According to r²SCAN+rVV10, V3Te2Se [Pmmn] has a calculated bandgap energy of 0.87 eV.
According to HSE06 hybrid DFT, Cu3AuGe [Cmcm] has a calculated bandgap energy of 0.00 eV.
According to BEEF-vdW, MnRh2Ge4 [P4/mmm] has a calculated bandgap energy of 0.00 eV.
According to r²SCAN+rVV10, YRuVO6 [P-1] has a calculated bandgap energy of 0.00 eV.
According to HSE06 hybrid DFT, Li4CdGe2TeSe6 [C2] has a calculated bandgap energy of 2.62 eV.
At the mBEEF level, RhPdCuAl [F-43m] shows a calculated bandgap energy of 0.00 eV.
According to HSE06 hybrid DFT, Al5GaN5As [P1] (+2.4% biaxial strain in the (001) plane) has a calculated bandgap energy of 1.64 eV.
According to LC-ωPBE, ordered Ga0.2Al0.8As0.8Sb0.2 [Imm2] (+1.5% biaxial strain in the (001) plane, other dimensions held) (remark: doubtful: the k-mesh, or the interpolation on it, may be too coarse) has a calculated bandgap energy of 7.17 eV.
According to HSE06 hybrid DFT, KTlGeSe3 [C2/m] has a calculated bandgap energy of 1.89 eV.
According to GAM, Ag4Sn [C2/m] (+3.6% biaxial strain in the (100) plane, other dimensions held) has a calculated bandgap energy of 0.00 eV.
At the HSE06 hybrid DFT level, Na2PtC6N6 [P-31m] shows a calculated bandgap energy of 7.28 eV.
At the G0W0 with spin-orbit coupling level, Ca3BiI3 [Pm-3m] shows a calculated bandgap energy of 2.39 eV.
At the TM level, Ag2CdGeS4 [I-4] (on the lattice of Ag2ZnGeS4) shows a calculated bandgap energy of 1.16 eV. Measurements on unstrained Ag2CdGeS4 (Pna21) find a band gap of 2.32 eV (UV/vis/NIR diffuse reflectance).
At the GAM level, ordered Zr0.5Hf0.5V2 [F-43m] (on the lattice of ZrV4W) shows a calculated bandgap energy of 0.00 eV.
At the HSE06 hybrid DFT level, Cu2CdSnTe2S2 [C2] shows a calculated bandgap energy of 0.89 eV.
According to HSE06 hybrid DFT, Li3MnSbO6 [C2] has a calculated bandgap energy of 4.22 eV.
At the HSE06 hybrid DFT level, SrBeGeO4 [I-4] shows a calculated bandgap energy of 6.20 eV.
According to HSE06 hybrid DFT, SrMnOS [Pnma] has a calculated bandgap energy of 3.62 eV.
According to HSE06 hybrid DFT, V2O3(SeO3)2 [P2_1/c] has a calculated bandgap energy of 3.30 eV.
At the SCAN0 level, AuRhO2 [R-3m] (+5.4% shear strain between [1-100] and [0001]) shows a calculated bandgap energy of 2.55 eV.
According to HSE06 hybrid DFT, Cs2Hg2SnCl4 [I4/mmm] has a calculated bandgap energy of 0.00 eV.
According to HSE06 hybrid DFT, BaMg2Sb2 [P-3m1] has a calculated bandgap energy of 1.36 eV.
At the HSE06 hybrid DFT level, C12N2Br2F8 [P2_1/c] shows a calculated bandgap energy of 2.83 eV.
According to DFT (PBEsol), LaTiNiAs2 [I-4m2] has a calculated bandgap energy of 0.00 eV.
According to DFT-LDA, YZnNiSn2 [I-4m2] has a calculated bandgap energy of 0.00 eV.
At the optB86b-vdW level, Mo4Sb2Te11 [R3] shows a calculated bandgap energy of 0.69 eV.
At the r²SCAN+U level, KCoSbF6 [P3] shows a calculated bandgap energy of 3.74 eV.
At the GFN1-xTB (tight binding) level, WSSe [P-6m2] (+1% biaxial strain in the (0001) plane) (remark: doubtful: it relaxed to a cell whose proportions differ from the given one's by over 8%) shows a calculated bandgap energy of 1.11 eV. Measurements on WSSe (P3m1) find an optical gap of 1.9 eV (film, 1 layer, 0 K, photoluminescence).
According to evGW0@PBEsol, HfPt4S10 [C2/m] (on the lattice of HfSn4S10) has a calculated bandgap energy of 1.96 eV.
At the r²SCAN+rVV10 level, C8H10O5 [P21] shows a calculated bandgap energy of 3.87 eV.
At the HSE06 hybrid DFT level, BaMgW2O8 [I-4m2] shows a calculated bandgap energy of 5.52 eV.
At the HSE06 hybrid DFT level, Mg6Bi2N [Fm-3m] shows a calculated bandgap energy of 0.00 eV.